Calculated properties

At the PBEsol+DMFT at 600 K with U = 8 eV and a fixed double counting level, spinel CoO$_{4}$V$_{2}$ (u: 8.0, double counting: fixed, kelvin: 600) shows a smaller of the magnetic-ion shares of the valence and conduction band edge states in DMFT, taken as 0 when no gap exists or a wide band sets it of 82 %.
According to PBE, RuCoZnSi (F-43m) (at 6 GPa) has a calculated VBM–CBM gap of 0.00 eV.
According to r2SCAN, the calcium beryllium titanium oxide Ca$_{2}$BeTiO$_{5}$ (Imma, orthorhombic) has a volume of 10.9 Å3/atom.
At the r2SCAN+rVV10 level, Ba$_{4}$PtHg$_{3}$ intermetallic (P4/mmm, tetragonal) shows a width of the photon-energy interval showing hyperbolic behaviour of 0.00 eV, a chroma in the L*a*b* color space of 4, a lightness index L* of 76, a colour coordinate a* of -4, a b* of -1 and a lowest principal plasma energy of 4.02 eV.
According to PET-OMat-S (machine-learned potential), CNNbZr (I4$_{1}$md, tetragonal) has a volume of 11.9 Å3/atom.
Measurements on YF3 (Pnma) find a density of 5.069 g/cm³ and a cohesive energy of 6.14 eV per atom (heats of formation). At the r2SCAN+rVV10 level, YF3 (R-3c) shows a mass density of 5.10 g/cc and an atomisation energy per atom of 6.07 eV per atom.
Experimentally, unstrained Mg (P63/mmc) has a = 3.2, c = 5.2 Å. Experimentally, unstrained Mg (hex, P63/mmc) has a density of 1.74 g/cm³. According to PBEsol, hcp Mg ((0001)-plane biaxial strain: +1.5%) has an a-axis length of 3.229 Å, a unit cell dimension c of 5.105 Å, a mass density of 1.751 g/cc, a mean NN distance of 3.161 Å, a minimum first-shell coordination distance d$_{min}$ of Mg of 3.161 Å and a longest Mg bond length in the first coordination shell of 3.229 Å.
At the PBE level, the (100) surface of PtNiSi2 (Pmn21) (5.3 Å film) shows a specific surface energy of 1.53 J m⁻².
According to r2SCAN, CSTi$_{2}$ MAX phase (external pressure of 5 GPa) has a D(E) averaged from about 0.2 eV below to about 0.2 eV above E$_{F}$ of 0.246 states/eV per atom.
At the PBEsol level, the barium palladium germanide BaPd$_{2}$Ge (Pmmn, orthorhombic) shows a resistivity of a square wire of width 8 nm at 300 K of 23.5 micro-ohm cm.
Experimentally, MnO3Y (P63cm) has a volume of 12.37 Å³/atom (180 K, diffraction). According to r2SCAN+U, paraelectric hexagonal MnO$_{3}$Y (P6$_{3}$/mmc, hexagonal) has a volume of 12.5 Å3/atom.
At the r2SCAN level, Mg$_{5}$HgGa$_{3}$Al intermetallic (R3m, rhombohedral) shows a volume of 19.1 Å3/atom.